Calculated properties

When Mn2TlAsTe (I4mm) is calculated with HSE06 hybrid DFT, the calculated electronic band gap is 1.2 eV.
We ran r2SCAN+rVV10 on BaGaPbH (0001) (P3m1) and found that its γ_surf is 0.8 J/m2.
When D022 TaAl3 (-1.2% equibiaxial strain in (110)) is calculated with PET-OMAD-S (machine-learned potential), the wavenumber of the lowest-lying optical phonon at the Brillouin zone centre (negative if imaginary) is 173.6 cm⁻¹.
We ran r2SCAN meta-GGA on YbOs4Sb12 (Im-3) and found that its formation enthalpy is -0.2 eV atom⁻¹.
We ran r2SCAN+rVV10 on BaAsSe3 (P21/c) and found that its net magnetization is 0.0 μB per atom.
We ran r2SCAN+rVV10 on LiPH2 (Fddd) and found that its calculated electronic band gap is 2.3 eV.
We ran r2SCAN+U on FeHPO3 (P21) and found that its formation enthalpy is -1.7 eV atom⁻¹.
When KTaO3 (Pm-3m) (biaxially strained by -3.6% in the (001) plane, cell otherwise fixed) is calculated with SCAN, the average electron effective mass is 0.40 mₑ. In the lab, KTaO3 (Pm-3m) shows an electron mass of 0.5 m_e (density-of-states, degenerate n-type, Schottky barrier tunnelling).
We ran DD-r2SCANH with spin-orbit coupling on Rb2Li2SnO4 (P-1) and found that its calculated electronic band gap is 6.1 eV.
We ran PET-OMAD-S (machine-learned potential) on TaVN (P4/nmm) and found that its wavenumber of the lowest-lying optical phonon at the Brillouin zone centre (negative if imaginary) is 104.0 cm⁻¹.
When TmBr3 (R-3) is calculated with DFT (PBE), the density ρ is 4.22 g/cm3 and the energy relative to competing phases is -385 meV per atom. In the lab, it shows a density of 5.02 g/cm³ (FeCl3 type).
We ran HSE (25% exact exchange in Si, 33% in Ge) defect energies with mass action on Ga-doped Si (10^19.8 cm⁻³) grown at 680 °C and found that its log10 of the hole concentration in cm⁻³ is 19.80 and its dopant supersaturation is 0.363 eV.
When SrUO4 (R-3m) is calculated with r2SCAN+rVV10, the density ρ is 7.94 g/cm3 and the E_coh per atom is 6.72 eV atom⁻¹.
We ran G0W0 with spin-orbit coupling on SrBr2F (I4/mmm) and found that its calculated electronic band gap is 5.0 eV.
When FeNiSi2 (P21) is calculated with r2SCAN meta-GGA, the V/N is 11 Å^3/atom.
When NaGa4 (I4/mmm) is calculated with HSE06 hybrid DFT, the calculated electronic band gap is 0.0 eV.
We ran r2SCAN+rVV10 on RbBr3 (P4/mmm) and found that its density ρ is 3.33 g/cm3 and its E_coh per atom is 2.30 eV atom⁻¹.
When Ti2PtAl (P4/mmm) is calculated with DFT (PBE) (remark: doubtful: it includes the strain energy of another functional's geometry), the formation enthalpy is -0.6 eV atom⁻¹.
We ran r2SCAN meta-GGA on Rb2CdO2 (Pbcn) and found that its formation enthalpy is -1.2 eV atom⁻¹.
When delafossite CuGaO2 (R-3m) is calculated with DFT-LDA, the V/N is 11 Å^3/atom. Experimentally, it has a volume of 11.32 Å³/atom (diffraction).
We ran HSE06@PBE on β-cristobalite SiO2 (I-42d) (at 4 GPa) and found that its calculated electronic band gap is 8.2 eV. Experimentally, SiO2 (quartz, P3121) at ambient pressure has a band gap of 9.0 eV (approximate).
When corundum-type In2O3 ([1-100]–[0001] shear strain: +1.5%) is calculated with DFT (PBEsol) (remark: doubtful), the low-frequency dielectric constant is 13.
We ran DFT (PBEsol) on PtCuBe2 (I4/mmm) and found that its net magnetization is 0.0 μB per atom.
We ran anisotropic Eliashberg theory in PBEsol on RhPdBe2 (Fm-3m) and found that its anisotropic Eliashberg T_c is 0.0 K.